First-principles data

Formula, Symmetry, Functional, Calculated bandgap energy [eV], expt.
delta-niobium(III) nitride, -, DFT-r2SCAN, 0.0, "band gap = 0 eV (a metal, no gap)"
Cu3TiCl2F6, C2/m, DFT-HSE06, 0.1, -
monoclinic BiGaO₃, Cm, DFT-HSE06, 3.4, -
tetragonal BaCuAsF, P4/nmm, HSEsol, 0.0, -